BaInPd2Sn (P4/nmm, tetragonal) was studied in r2SCAN, where its volume equals 24.6 Å3/atom. LiMnO12P3V (P-1, triclinic) was studied in r²SCAN+U, where its volume equals 12.2 Å3/atom. Within r²SCAN+D3(BJ), CdI2-type S2Si (P-3m1, trigonal) is found to have a volume of 18.0 Å3/atom. Experiment gives S2Si (I-42d) a volume of 21.34 Å³/atom (diffraction). CaGa4V2 (I4/mmm, tetragonal) was studied in HSE06, where its volume equals 16.3 Å3/atom.